Calculated properties

When tetragonal Fe₂Co [I4/mmm, no. 139] is calculated with r2SCAN, the enthalpy of formation is -0.17 eV atom⁻¹.
When SrCd [Pm-3m] is calculated with PBEsol+D3(BJ), the enthalpy of formation is -0.33 eV atom⁻¹.
We ran r2SCAN on cubic PtAsP [P2₁3, no. 198] and found that its enthalpy of formation is -0.68 eV atom⁻¹.
We ran r2SCAN on cubic VFeIrBe [F4̄3m, no. 216] and found that its enthalpy of formation is -0.40 eV atom⁻¹.
When ZrTaGe2 [P4/mmm] is calculated with PW91, the enthalpy of formation is -0.33 eV atom⁻¹.
In experiments on LiGa (Fd-3m), the formation enthalpy is -69 kJ/mol (by direct reaction calorimetry). When tetragonal LiGa [P4/mmm, no. 123] is calculated with r2SCAN, the enthalpy of formation is -0.27 eV atom⁻¹.
When TiWN [P3m1] is calculated with PBEsol, the enthalpy of formation is -0.91 eV atom⁻¹.
When tetragonal AgPbSF [P4/nmm, no. 129] is calculated with r2SCAN+rVV10, the enthalpy of formation is -1.18 eV atom⁻¹.
When tetragonal KMn₄SbSe₃ [I4mm, no. 107] is calculated with r2SCAN+rVV10, the enthalpy of formation is -0.77 eV atom⁻¹.
When orthorhombic cesium chlorochromate [Pnma, no. 62] is calculated with r2SCAN, the enthalpy of formation is -1.91 eV atom⁻¹.
When tetragonal LaZr₂Os₅Ir [I4mm, no. 107] is calculated with r2SCAN, the enthalpy of formation is 0.18 eV atom⁻¹.
In the lab, NaHg (Cmcm) shows a formation enthalpy of -42.6 kJ/mol (298 K). We ran r2SCAN on α-NaHg and found that its enthalpy of formation is -0.27 eV atom⁻¹.
Experimentally, YBi (Fm-3m) has a formation enthalpy of -44 kcal/mol, or -0.954 eV/atom (NaCl type). When rock-salt yttrium bismuthide is calculated with PBE, the enthalpy of formation is -0.92 eV atom⁻¹.
We ran PBE+D3 on monoclinic Mg₆SeTe₅ [Cm, no. 8] (remark: doubtful: it includes the strain energy of another functional's geometry) and found that its enthalpy of formation is -0.93 eV atom⁻¹.
We ran PBE on orthorhombic CrSi₂B₂ [Pnnm, no. 58] and found that its enthalpy of formation is 0.03 eV atom⁻¹.
As measured, TlS (I4/mcm) has a formation enthalpy of -52.72 kJ/mol (298 K). We ran r2SCAN+rVV10 on TlS [C2] and found that its enthalpy of formation is -0.29 eV atom⁻¹.
We ran r2SCAN on BeSiO3 [Cc] and found that its enthalpy of formation is -2.92 eV atom⁻¹.
When CaMoO4 (I41/a) is measured, the formation enthalpy is -1545 kJ/mol (298.15 K, solution calorimetry and solubility). We ran PBEsol on scheelite-type CaMoO4 [I41/a] and found that its enthalpy of formation is -2.63 eV atom⁻¹.
When trigonal Sn₂GeTe₂Se [P3m1, no. 156] is calculated with r2SCAN+rVV10, the enthalpy of formation is -0.24 eV atom⁻¹.
When Hf2TiC3 [Immm] is calculated with r2SCAN (remark: doubtful: it includes the strain energy of another functional's geometry), the enthalpy of formation is -1.08 eV atom⁻¹.
When cubic Sc₂RuIn [Fm3̄m, no. 225] is calculated with r2SCAN, the enthalpy of formation is -0.51 eV atom⁻¹.
When cubic Li₂ZnAl [F4̄3m, no. 216] is calculated with r2SCAN, the enthalpy of formation is -0.24 eV atom⁻¹.
When tetragonal NiCuGa [P4mm, no. 99] is calculated with r2SCAN, the enthalpy of formation is -0.19 eV atom⁻¹.
When orthorhombic Sc₂Zr₂C₃ [Cmmm, no. 65] is calculated with r2SCAN+rVV10, the enthalpy of formation is -0.82 eV atom⁻¹.
When monoclinic Al₂SbBr [Cm, no. 8] is calculated with PBE+D3(BJ), the enthalpy of formation is -0.17 eV atom⁻¹.
When cubic ordered Al₀.₇₅In₀.₂₅ [Pm3̄m, no. 221] is calculated with PBEsol, the enthalpy of formation is 0.13 eV atom⁻¹.
When trigonal SrAlGeH [P3m1, no. 156] is calculated with LDA, the enthalpy of formation is -0.62 eV atom⁻¹.
We ran r2SCAN on triclinic Na₂CuFe₂O₆ [P1, no. 1] and found that its enthalpy of formation is -1.41 eV atom⁻¹.
We ran r2SCAN on tetragonal TaVW₄Ga₂ [P4̄m2, no. 115] and found that its enthalpy of formation is -0.08 eV atom⁻¹.
When trigonal HfWNbC₃ [P3m1, no. 156] is calculated with revPBE (remark: doubtful: it includes the strain energy of another functional's geometry), the enthalpy of formation is -0.49 eV atom⁻¹.
We ran r2SCAN on orthorhombic distrontium cuprate [Immm, no. 71] and found that its enthalpy of formation is -2.34 eV atom⁻¹.
Experimentally, MgCO3 (R-3c) has a formation enthalpy of -1095.8 kJ/mol (magnesite, 298.15 K). When magnesite (MgCO3) [R-3c] is calculated with PBEsol, the enthalpy of formation is -2.14 eV atom⁻¹.